{"formula": "V6IrAl", "sg": "Pm-3", "xc": "DFT (r2SCAN)", "remark": "metallic, and in good metals electrons carry most of the heat", "electronic thermal conductivity LσT at room temperature (Wiedemann–Franz) [W/(m·K)]": 11, "B/G ratio": 2.18, "longitudinal wave velocity [km/s]": 6.55, "transverse speed of sound [km/s]": 3.49, "mean sound speed [km/s]": 3.90, "Debye temperature θD [K]": 488, "theoretical minimum κL [W/(m·K)]": 1.3}
{"formula": "Fe2Ni3Ir2", "sg": "C2/m", "xc": "DFT (r2SCAN)", "DOS at EF with SOC [per eV per atom]": 0.88, "cohesive energy with SOC [eV/atom]": 5.16}
{"formula": "In3SbS6", "sg": "P21/m", "case": "electrons", "xc": "r²SCAN + spin-orbit coupling", "S (600 K, doping 1e+18 cm⁻³) [uV/K]": -648, "S (600 K, doping 1e+19 cm⁻³) [uV/K]": -450, "S (600 K, doping 1e+20 cm⁻³) [uV/K]": -256, "S (600 K, doping 1e+21 cm⁻³) [uV/K]": -96}
{"formula": "Cr4 Ni1 V5", "sg": "P4/mmm", "xc": "DFT (r2SCAN)", "mean Bader atomic volume of vanadium [Å^3]": 11.2, "mean Bader atomic volume of chromium [Å^3]": 13.8, "mean Bader atomic volume of nickel [Å^3]": 14.6}
{"formula": "C4H6CuN8", "sg": "P2_1/c", "xc": "r²SCAN+rVV10", "ΘCW [K]": 0.089}
{"formula": "Cl6 Cs2 Ga1 Li1", "sg": "P-3m1", "xc": "r²SCAN+rVV10", "E above hull [meV atom⁻¹]": 0.0, "atomization energy per atom [eV/atom]": 3.41, "ρ_calc [g/cm3]": 3.49}
{"formula": "Co3 La2 Ni1 Si4", "sg": "P-4m2", "xc": "DFT (r2SCAN)", "logarithmic derivative of the magnetic moment with respect to volume": 1.96, "B [GPa]": 113}
{"formula": "a-HfO2–La2O3–Sc2O3 (58.2 mol% HfO2, 26.2 mol% La2O3, 15.6 mol% Sc2O3)", "xc": "DFT (r2SCAN)", "remark": "a learned potential made the glass", "static dielectric constant ε0": 22.077}
{"formula": "Pd9InSn2", "sg": "P4/mmm", "xc": "DFT (r2SCAN)", "modulus of elasticity in shear [GPa]": 47.7, "elastic modulus (E) [GPa]": 131, "Poisson's ratio (μ)": 0.37, "ρ_calc [g/cm3]": 11.3, "B [GPa]": 164, "universal anisotropic index": 1.4}
{"formula": "Cr1 Ir3", "sg": "P6_3/mmc", "case": "+1.5% [0001] uniaxial strain", "xc": "SevenNet-l3i5 (machine-learned potential)", "mean atomic volume [Å^3/atom]": 13.9}
{"formula": "Cs1 Gd1 O12 P4", "sg": "P2_1/c", "case": "at T = 300 K", "xc": "DFT (r2SCAN)", "lattice thermal conductivity along the a axis within a single 100 nm grain [W/(m·K)]": 0.91, "intragranular κ_lat along the b axis (grain size 100 nm) [W/(m·K)]": 1.0, "c-axis lattice thermal conductivity of a single 100 nm grain [W/(m·K)]": 1.3}
{"formula": "Co1 Pt2 Si3 Ti3", "sg": "P3m1", "case": "ε_biax = +1% in the (0001) plane", "xc": "PET-OMAD-S (machine-learned potential)", "strain energy Es [meV atom⁻¹]": 1.623, "average in-plane stress (tensile positive) [GPa]": 1.684}
{"formula": "Cu2 Ho2 O5", "sg": "Pna2_1", "xc": "hybrid DFT (HSE06)", "remark": "4f moments left out", "magnitude of the largest Cu magnetic moment within atomic spheres [μB]": 0.71, "magnitude of the largest O magnetic moment within atomic spheres [μB]": 0.14}
{"formula": "CsInSnBr6", "sg": "P312", "xc": "r²SCAN+rVV10", "band center ε_5s − E_VBM of occupied Sn states [eV]": -4.61, "n(Sn 5p) per atom summed over filled states": 1.4, "n(Br 4p) per atom summed over filled states": 5.4, "band center ε_4p − E_VBM of occupied Br states [eV]": -2.06}
{"formula": "Cm ScAl3N4(010) [wurtzite (11-20)] on P63/mmc WS2(0001)", "xc": "r²SCAN+rVV10 with HSE06 band edges", "valence band discontinuity ΔEv (positive if higher in ScAl3N4) [eV]": -0.73, "conduction band discontinuity ΔEc (positive if higher in ScAl3N4) [eV]": 2.80}
{"formula": "Ag7 Co1 F12", "sg": "P-1", "xc": "r²SCAN+U", "mean atomic volume [Å^3/atom]": 13.9}
{"formula": "Ca1 La1 O4", "sg": "Cm", "xc": "DFT (r2SCAN)", "E above hull [meV atom⁻¹]": 113, "atomization energy per atom [eV/atom]": 5.43, "ρ_calc [g/cm3]": 4.37}
{"formula": "As4 Eu3 Si2", "sg": "P2_1/c", "xc": "r²SCAN+rVV10", "total magnetic moment per atom [μB/atom]": 2.33}
{"formula": "ordered Sn0.2Si0.8C", "sg": "I-4", "xc": "DFT (r2SCAN)", "mh* (harmonic average over directions) [m0]": 0.467, "modulus of rigidity (Hill average) [GPa]": 173.5, "Young's modulus (Voigt–Reuss–Hill average) [GPa]": 406.7, "C11 [GPa]": 403.4, "C12 [GPa]": 89.01}
{"formula": "ordered SrSe0.25Te0.5S0.25", "sg": "Cmmm", "xc": "LDA+SOC", "mh* (harmonic average over directions) [m0]": 0.297, "modulus of rigidity (Hill average) [GPa]": 27.66, "Young's modulus (Voigt–Reuss–Hill average) [GPa]": 68.81, "Γ-point frequency of the computational cell's topmost phonon branch [cm^-1]": 180.5, "mixing enthalpy with respect to Cmmm Sr4SeTe3 and Cmmm Sr4SeS3 [meV atom⁻¹]": 58.08, "νH": 0.244}
{"formula": "10H-ZnS", "sg": "P6_3mc", "case": "ε_biax = -1.6% in the (0001) plane", "experimental value": "unstrained ZnS (10-layer polytype, P63mc): volume 19.76 Å³/atom (diffraction)", "xc": "SevenNet-l3i5 (machine-learned potential)", "mean atomic volume [Å^3/atom]": 19.8}
{"formula": "Tutton's salt Tl2Fe(SO4)2·6H2O", "xc": "r²SCAN+U", "energy separation to the next valence band of the same spin [eV]": 0.00, "ΔE to VB top of opposite spin [eV]": 1.41}
{"formula": "Au2 Cu5 Pd4", "sg": "C2/m", "case": "(100) facet, film 12.8 angstroms in thickness", "xc": "r²SCAN+SOC", "remark": "doubtful", "density of states N(E) averaged over approximately EF ± 0.2 eV [states/eV per atom]": 0.361}
{"formula": "full-Heusler Co2MnGa", "xc": "r²SCAN, with independent particles", "extinction coefficient κ of the film at a wavelength of 193 nm": 1.78, "refractive index n of the film at 193 nm": 1.69}
{"formula": "Ca1 F4 Pd1", "sg": "I-4m2", "xc": "DFT (r2SCAN)", "n(Pd 4d) per atom summed over filled states": 8.4, "band center ε_4d − E_VBM of occupied Pd states [eV]": -1.37, "n(F 2p) per atom summed over filled states": 5.7, "band center ε_2p − E_VBM of occupied F states [eV]": -3.97}
{"formula": "Cr2 S3", "sg": "P-31c", "case": "at T = 300 K", "xc": "DFT (r2SCAN)", "cutoff frequency for 50% of the phonon heat transport [cm^-1]": 76, "cutoff frequency for 90% of the phonon heat transport [cm^-1]": 142}
{"formula": "SnGe5Si8", "sg": "R3m", "case": "neutral Ge vacancy (site 3 of 5), 42-atom cell, from the pure elements", "xc": "hybrid DFT (HSE06)", "remark": "doubtful: it includes the strain energy of another functional's geometry", "formation energy E_f [eV]": 1.58}
{"formula": "B1 Ba1 F5", "sg": "Pmn2_1", "xc": "r²SCAN + spin-orbit coupling", "spin splitting ΔEVB [meV]": 0.00, "spin splitting of the conduction band [meV]": 0.00}
{"formula": "Cu3TaSSe3", "sg": "R3m", "xc": "TM", "remark": "doubtful: it includes the strain energy of another functional's geometry", "ΔEf [eV/atom]": -0.47}
{"formula": "Hf3 Sb4 Ta1", "sg": "R3", "xc": "DFT (r2SCAN)", "ρ_calc [g/cm3]": 11.65, "energy relative to the most stable decomposition products [meV atom⁻¹]": 59, "atomization energy per atom [eV/atom]": 5.11, "density of states at the Fermi level [per eV per atom]": 0.36}
{"formula": "AgAlTeSe", "sg": "I212121", "case": "Te on Se's site, in the growth that favours it most", "xc": "r²SCAN+rVV10 with HSE06 band edges", "formation energy at the VBM for charge state +1 [eV]": 0.06, "formation energy at the VBM for charge state 0 [eV]": -0.05}
{"formula": "Ba2 In1 Ir2", "sg": "Immm", "xc": "DFT (r2SCAN)", "plasma frequency ωp [eV]": 3.26, "rms electron group velocity at EF [×10⁵ m/s]": 4.98, "ρλ [×10⁻¹⁶ Ω m²]": 24.4, "plasma frequency along the direction where it is lowest [eV]": 1.87, "largest principal plasma frequency [eV]": 4.03, "ρλ along the most favorable axis [×10⁻¹⁶ Ω m²]": 16.5}